Reported measurements

## TlMnCl3 (G0, cubic perovskite, Pm-3m, Z = 1, 300 K)
Lab-measured results
unit cell volume: 125.3 Å³, or 25.06 Å³ per atom

## C7H7Cl2NO2S (P-1, 40 atoms per cell, 299 K, diffraction)
Lab-measured results
unit cell volume: 474.4 Å³, or 11.86 Å³ per atom

## KSi (P-43n, Z = 32)
Lab-measured results
unit cell volume: 2010 Å³, or 31.40 Å³ per atom

## Er2CuGe4O12 (P-1, 19 atoms per cell, diffraction)
Lab-measured results
unit cell volume: 248.4 Å³, or 13.07 Å³ per atom